DFT results

| crystal | symmetry | case | measured | functional | remark | result |
|---|---|---|---|---|---|---|
| Mg2B | R-3m, no. 166 | - | - | DFT (r2SCAN) | - | states at the Fermi level 0.28 per eV per atom |
| rock-salt CdO | - | -2.25% biaxial strain parallel to (110) | unstrained CdO (rocksalt, Fm-3m): highest zone-centre phonon = 262 cm⁻¹ (infrared measurements) | hybrid DFT (HSE06) | without LO-TO splitting | highest zone-center phonon frequency 312 cm⁻¹ |
| amorphous Nb62Ti23Zr15 oxide | - | - | - | r²SCAN+rVV10 | a learned potential made the glass | harmonic heat capacity (500 K) 0.610 J/(g K); harmonic heat capacity (600 K) 0.633 J/(g K) |
| Ir2NiGe4 | C2/m | - | - | r²SCAN+rVV10 | doubtful: it includes the strain energy of another functional's geometry | formation energy -0.2 eV per atom |
| La2ScRh4Sn3 | P-4m2, no. 115 | - | - | DFT (r2SCAN) | - | electrons per atom (filled shells, La 5d) 2.0; band centre from the Fermi level (filled shells, La 5d) -2.25 eV; electrons per atom (filled shells, La 4f) 0.2; band centre from the Fermi level (filled shells, La 4f) -1.72 eV; electrons per atom (filled shells, Sc 3d) 1.7; band centre from the Fermi level (filled shells, Sc 3d) -2.09 eV |
| epsilon-GaSe | - | Hf incorporated on the Ga sublattice (Hf(Ga)) (site 1 of 2), 1/16 substitution | - | r²SCAN+D3(BJ) | - | substitution energy 1.0 eV |
| Sr3BeN2O (110) | P4/mmm, no. 123 | thickness t = 13.2 Å | - | r²SCAN+rVV10 | - | surface energy 0.7 J/m² |
| Rb2Zn2Se2S | C2/m, no. 12 | - | - | r²SCAN+rVV10 shifted to the HSE06 gap | - | refractive index at 589 nm (nearly perpendicular to the ab plane) 2.21; refractive index at 589 nm (at 4° from a) 2.30; refractive index at 589 nm (along b) 2.32 |